Formula & Space group & Case & Method & Calculated energy band gap [eV] & lab value \\
\hline
Zn2CsBO3Cl2 & R32 & -1% equibiaxial strain in (0001) & HSE06 & 5.53 & - \\
Pb2SnSe3 & Immm & - & HSE06 & 0.24 & Pb2SnSe3 (alloy, Fm-3m): band gap 0.1 eV (film, doped, 2 K, infrared Landau-level magneto-spectroscopy) \\
ZrSe$_{2}$ & #166 & - & PBEsol & 0.19 & ZrSe2 (P-3m1): band gap 1.2 eV \\
AuTeCl$_{7}$ & #2 & - & HSE06 & 2.62 & - \\
Pd$_{4}$Ag$_{4}$Au & #139 & - & r2SCAN & 0.00 & - \\
Sr$_{2}$Pt$_{12}$Ge$_{7}$ & #174 & - & HSE06 & 0.00 & - \\
SrNiSi2O6 & C2/c & - & HSE06 & 5.78 & - \\
HfZrIrCu & #216 & - & r2SCAN & 0.00 & - \\
LiVRuSi & #216 & - & r2SCAN & 0.34 & - \\
Ni$_{8}$In$_{2}$Bi & #123 & - & r2SCAN & 0.00 & - \\
BaZnTe2O7 & Ama2 & at 7.5 GPa & BLYP & 1.98 & - \\
PdPtGe2S4Se2 & Cm & - & HSE06 & 2.02 & - \\
Y2Au2Bi & P4/mbm & (100) surface, 3.9 Å film & optB88-vdW & 0.00 & - \\
La$_{2}$Zr$_{2}$O$_{7}$ & #12 & - & HSE06 & 5.56 & - \\
chalcopyrite CuInTe$_{2}$ & - & biaxial ε$_{∥}$ = -0.5%, (110) plane & revM06 & 2.51 & unstrained CuInTe2 (chalcopyrite, I-42d): band gap 0.96 eV (300 K) \\
CsGaCr$_{2}$O$_{8}$ & #12 & - & HSE06 & 3.78 & - \\